DFT results

formula & symmetry & measured & theory & remark & result \\
\hline
Y3Mg3CuGe2 & P-62m & - & r2SCAN meta-GGA & - & distance to the convex hull 0.0 meV/atom; atomization energy per atom 3.88 eV atom⁻¹; density of states at the Fermi level 0.20 per eV per atom; γ_band 4.32 mJ/(mol K²); density ρ 4.71 g/cm^3 \\
MgNi6Ge6 & P6/mmm & - & r2SCAN meta-GGA & - & distance to the convex hull 74 meV/atom; atomization energy per atom 4.28 eV atom⁻¹; density of states at the Fermi level 0.54 per eV per atom; γ_band 16.6 mJ/(mol K²); density ρ 7.86 g/cm^3 \\
Ca3Cu6Ga5 & Immm & - & r2SCAN meta-GGA & - & distance to the convex hull 16 meV/atom; atomization energy per atom 3.46 eV atom⁻¹; density of states at the Fermi level 0.37 per eV per atom; γ_band 12.2 mJ/(mol K²); density ρ 5.97 g/cm^3 \\
BaNiIn & P-6m2 & - & PBEsol+DMFT & - & Sommerfeld coefficient γ 7.086 mJ/(mol K²) \\
Y2Au3Ga2 & C2/m & - & r2SCAN meta-GGA & - & distance to the convex hull 70 meV/atom; atomization energy per atom 4.22 eV atom⁻¹; density of states at the Fermi level 0.45 per eV per atom; γ_band 7.42 mJ/(mol K²); density ρ 10.77 g/cm^3; formation energy with SOC -0.780 eV atom⁻¹ \\
Ba2SrAg6 & P6/mmm & - & r2SCAN meta-GGA & - & distance to the convex hull 10 meV/atom; atomization energy per atom 2.84 eV atom⁻¹; density of states at the Fermi level 0.34 per eV per atom; γ_band 7.29 mJ/(mol K²); density ρ 6.47 g/cm^3 \\
Nb5WMo4 & P4/mmm & - & r2SCAN meta-GGA & - & distance to the convex hull 9 meV/atom; atomization energy per atom 6.38 eV atom⁻¹; density of states at the Fermi level 0.57 per eV per atom; γ_band 13.4 mJ/(mol K²); density ρ 10.27 g/cm^3; formation energy with SOC -0.107 eV atom⁻¹ \\
Ga2SiO5 & Pnnm & - & r²SCAN, quasi-harmonic to first order, at constant pressure, with the electrons' part, if any & - & C_P (r²SCAN, T = 300 K) 136.8 J/(mol K) \\
Cu8In3Sn & R3m & - & r2SCAN meta-GGA & - & distance to the convex hull 26 meV/atom; atomization energy per atom 3.47 eV atom⁻¹; density of states at the Fermi level 0.19 per eV per atom; γ_band 5.3 mJ/(mol K²); density ρ 9.10 g/cm^3; formation energy with SOC -0.005 eV atom⁻¹ \\
K6ReP4 & P63mc & - & r²SCAN+rVV10 & - & distance to the convex hull 0.0 meV/atom; atomization energy per atom 3.01 eV atom⁻¹; density of states at the Fermi level 0.42 per eV per atom; γ_band 11.0 mJ/(mol K²); density ρ 2.66 g/cm^3; formation energy with SOC -0.480 eV atom⁻¹ \\
Sc8RuSn2 & Immm & - & r2SCAN meta-GGA & - & distance to the convex hull 41 meV/atom; atomization energy per atom 4.56 eV atom⁻¹; density of states at the Fermi level 0.74 per eV per atom; γ_band 19.2 mJ/(mol K²); density ρ 4.73 g/cm^3; formation energy with SOC -0.468 eV atom⁻¹ \\
Y2Al & Cmcm & Y2Al (Pnma): density 4.344 g/cm³ (X-ray density) & r2SCAN meta-GGA & - & distance to the convex hull 47 meV/atom; atomization energy per atom 4.23 eV atom⁻¹; density of states at the Fermi level 0.80 per eV per atom; γ_band 5.70 mJ/(mol K²); density ρ 4.26 g/cm^3 \\
Lu3HfN4 & Pm-3m & - & r²SCAN, harmonic, at constant volume & - & C_V(298 K) from r2SCAN harmonic phonons 161.6 J/(mol K) \\
Si-H glass (33 at.% H, balance Si, mass density 1.836 g cm⁻³) & - & - & r²SCAN+rVV10 & a learned potential made the glass; the alloy has partly unmixed & phonon contribution to the entropy at room temperature 1.97 k_B per atom; zero-point energy 107 meV/atom \\
C14 MgZn2 & - & volume 16.23 Å³/atom (diffraction), bulk modulus 60.2 GPa (single crystal, Hill average of measured single-crystal elastic constants), heat capacity 75 J/(mol K) (290 to 373 K); MgZn2 (η', distorted Ni2In (B8_2) type, P21/m): density 4.34 g/cm³ (density from lattice constants, precipitate in Al-Zn-Mg alloy, electron diffraction) & r2SCAN meta-GGA & - & volume V at room temperature 16.35 Å^3/atom; ρ(300 K) 5.25 g/cm^3; static bulk modulus 75 GPa; bulk modulus at 0 K 73 GPa; bulk modulus at room temperature 69 GPa; constant-pressure heat capacity at room temperature 74.1 J/(mol K) \\
Ta2Ti & I4/mmm & - & PET-OMAD-S (machine-learned potential) & - & lowest q = 0 optical phonon frequency ν_opt (minus sign if imaginary) 135.6 cm^-1; α_V/3 (300 K) 8.658 ppm/K; average Grüneisen parameter at room temperature 1.629; Cp (300 K) 73.17 J/(mol K); third-law entropy at 298.15 K 122.43 J/(mol K) \\
BaMgIn2Sn & Imm2 & - & r2SCAN meta-GGA & - & distance to the convex hull 43 meV/atom; atomization energy per atom 2.86 eV atom⁻¹; density of states at the Fermi level 0.26 per eV per atom; γ_band 3.05 mJ/(mol K²); density ρ 5.66 g/cm^3; formation energy with SOC -0.507 eV atom⁻¹ \\
TiMoCo3Pt3 & P-4m2 & - & PBEsol+DMFT & - & Sommerfeld coefficient γ 56.688 mJ/(mol K²) \\
SnSbTe2 & P4/mmm & - & r²SCAN+rVV10 & - & distance to the convex hull 94 meV/atom; atomization energy per atom 2.92 eV atom⁻¹; density of states at the Fermi level 0.58 per eV per atom; γ_band 5.48 mJ/(mol K²); density ρ 6.60 g/cm^3; formation energy with SOC -0.096 eV atom⁻¹ \\
Zn5Bi & P6/mmm & - & r2SCAN meta-GGA & - & distance to the convex hull 155 meV/atom; atomization energy per atom 1.45 eV atom⁻¹; density of states at the Fermi level 0.32 per eV per atom; γ_band 4.50 mJ/(mol K²); density ρ 8.35 g/cm^3; formation energy with SOC 0.166 eV atom⁻¹ \\
Co3TeO8 & R-3m & - & r²SCAN+U & - & distance to the convex hull 140 meV/atom; density of states at the Fermi level 0.05 per eV per atom; γ_band 1.3 mJ/(mol K²); density ρ 5.41 g/cm^3; formation energy with SOC -0.994 eV atom⁻¹ \\
LaNiZn & P-62m & - & r²SCAN, harmonic, at constant volume & - & C_V(298 K) from r2SCAN harmonic phonons 73.2 J/(mol K) \\
B20 nickel monosilicide (NiSi) & - & NiSi (Pnma): linear thermal expansion coefficient 12 10⁻⁶/K (approximate average for polycrystalline thin film), heat capacity 45.63 J/(mol K) (293 K), standard entropy 47.58 J/(mol K) (298.15 K, adiabatic calorimetry) & GGA-PBEsol & - & lowest q = 0 optical phonon frequency ν_opt (minus sign if imaginary) 118.4 cm^-1; α_V/3 (300 K) 12.28 ppm/K; average Grüneisen parameter at room temperature 2.205; Cp (300 K) 46.02 J/(mol K); third-law entropy at 298.15 K 52.04 J/(mol K) \\
α-germanium (Ge) & - & linear thermal expansion coefficient 5.7 10⁻⁶/K (diamond cubic, 298 K), Grüneisen parameter 0.72 (at normal volume (V/V0 = 1)), heat capacity 22.5 J/(mol K) (diamond, 300 K), standard entropy 31.09 J/(mol K) (cubic, 298.15 K) & r2SCAN meta-GGA & - & α_V/3 (300 K) 6.269 ppm/K; average Grüneisen parameter at room temperature 0.801; Cp (300 K) 23.13 J/(mol K); third-law entropy at 298.15 K 31.20 J/(mol K) \\
TmMn4Al8 & I4/mmm & - & r2SCAN meta-GGA & - & distance to the convex hull 0.0 meV/atom; density of states at the Fermi level 0.28 per eV per atom; γ_band 8.6 mJ/(mol K²); density ρ 5.05 g/cm^3; net magnetic moment excluding 4f moments 0.00 μB per formula unit \\
BaPdAl2O5 & C2 & - & PET-MAD, harmonic, on a structure that the potential relaxed and DFT didn't & - & upper edge divided by lower edge of the lowest-frequency gap in the phonon spectrum computed with a machine-learning force field (1 without a gap) 1.01; ZPE (MLIP) 73.6 meV/atom; S_vib (298 K, MLIP) 182.7 J/(mol K) \\
P2Cl13 & P-1 & - & r²SCAN+rVV10 & - & distance to the convex hull 83 meV/atom; atomization energy per atom 2.23 eV atom⁻¹; density of states at the Fermi level 0.05 per eV per atom; γ_band 1.6 mJ/(mol K²); density ρ 2.09 g/cm^3 \\
Ba3SiBr2 & Immm & - & r²SCAN+rVV10 & - & distance to the convex hull 0.0 meV/atom; atomization energy per atom 3.93 eV atom⁻¹; density of states at the Fermi level 0.10 per eV per atom; γ_band 1.50 mJ/(mol K²); density ρ 4.32 g/cm^3 \\
vanadium aluminium carbide (V2AlC) & R-3m & V2AlC (MAX phase, P63/mmc): Sommerfeld coefficient 9.08 mJ/(mol K²) (low-temperature heat capacity) & PBEsol+DMFT & - & Sommerfeld coefficient γ 10.204 mJ/(mol K²) \\
CsW2O6 & I41/amd & - & r²SCAN+U & - & distance to the convex hull 9 meV/atom; density of states at the Fermi level 0.06 per eV per atom; γ_band 1.26 mJ/(mol K²); density ρ 7.17 g/cm^3 \\
solid Pd2Ga & - & - & r2SCAN meta-GGA & - & volumetric change from elements to compound -10.7 %; energy of formation ΔE_f -189.3 kJ/mol; ΔE vs. competing phases -10.2 kJ/mol; elastic modulus 135 GPa; incompressibility 165 GPa; shear modulus G 49 GPa \\
AgAl6 & P-1 & - & r2SCAN meta-GGA & - & distance to the convex hull 52 meV/atom; atomization energy per atom 3.45 eV atom⁻¹; density of states at the Fermi level 0.36 per eV per atom; γ_band 5.95 mJ/(mol K²); density ρ 3.94 g/cm^3 \\